## InTl3Ba4Sb4 [Cm]
DFT-r2SCAN results
remark: without LO-TO splitting
top zone-centre optical mode: 128 cm⁻¹

## NiAsTe [Pmn2_1]
DFT-HSE06 results
remark: without LO-TO splitting
top zone-centre optical mode: 249 cm⁻¹

## Ga4PAsSb2 [P-4m2], on the lattice of In4PAsSb2
DFT-PBEsol results
remark: without LO-TO splitting
top zone-centre optical mode: 253 cm⁻¹

## TiPt5P [P4/mmm], +1.5% shear strain between [110] and [001]
MACE-MPA-0 (machine-learned potential) results
remark: without LO-TO splitting
top zone-centre optical mode: 317 cm⁻¹

## Cu2LiKBr4 [I222], +1% [010] uniaxial strain, lateral dimensions fixed
DFT-PBEsol results
remark: without LO-TO splitting
top zone-centre optical mode: 304 cm⁻¹

## TaTiC2 [P4/mmm]
DFT-r2SCAN results
remark: without LO-TO splitting
top zone-centre optical mode: 632 cm⁻¹

## RhNa2CsCl6 [R-3]
MACE-MPA-0 (machine-learned potential) results
remark: without LO-TO splitting
top zone-centre optical mode: 287 cm⁻¹

## Mg2Si [Fm-3m]
DFT-PBEsol results
remark: without LO-TO splitting
top zone-centre optical mode: 281 cm⁻¹
experiment: highest zone-centre phonon 267 cm⁻¹ (at 300 K)

## CsGeSbI6 [P312], at a pressure of 3 GPa
PBE0 results
remark: without LO-TO splitting
top zone-centre optical mode: 176 cm⁻¹

## GdScO3 [Pnma], +3% uniaxial strain along [100]
rigid-ion Morse (force field) results
remark: without LO-TO splitting
top zone-centre optical mode: 711 cm⁻¹
experiment: unstrained GdScO3 (Pnma): highest zone-centre phonon 669 cm⁻¹ (single crystal, polarized Raman scattering at room temperature)

## In2RbCsI6 [Cm]
DFT-PBEsol results
remark: without LO-TO splitting
top zone-centre optical mode: 198 cm⁻¹

## C6H8Br2N2Ni [P2/c]
rVV10 results
remark: without LO-TO splitting
top zone-centre optical mode: 3222 cm⁻¹

## Sn2Ge3C [P3m1]
DFT-PBEsol results
remark: without LO-TO splitting
top zone-centre optical mode: 584 cm⁻¹

## Pt6CrAs [P4/mmm]
PET-OMat-S (machine-learned potential) results
remark: without LO-TO splitting
top zone-centre optical mode: 204 cm⁻¹

## SrCaO2 [R-3m]
DFT-PBEsol results
remark: without LO-TO splitting
top zone-centre optical mode: 447 cm⁻¹

## ScIn2N3 [P-3m1]
SevenNet-0 (machine-learned potential) results
remark: without LO-TO splitting
top zone-centre optical mode: 477 cm⁻¹